Simulation summary

Calculations on NiV2O6 (nickel(II) metavanadate) [P21/c, No. 14] (transition: Néel) with HSE06 fit to orders yield a mean-field Néel temperature by the fit to orders in HSE06 of 16 K, a Curie-Weiss temperature by the fit to orders in HSE06 of -7 K, a magnon bandwidth by the fit to orders in HSE06 of 5 meV and a magnon speed by the fit to orders in HSE06 of 2.3 km/s. Measurements on NiV2O6 (P-1) find a Curie-Weiss temperature of 6.8 K (for Ni, from a Curie–Weiss fit, on a polycrystal).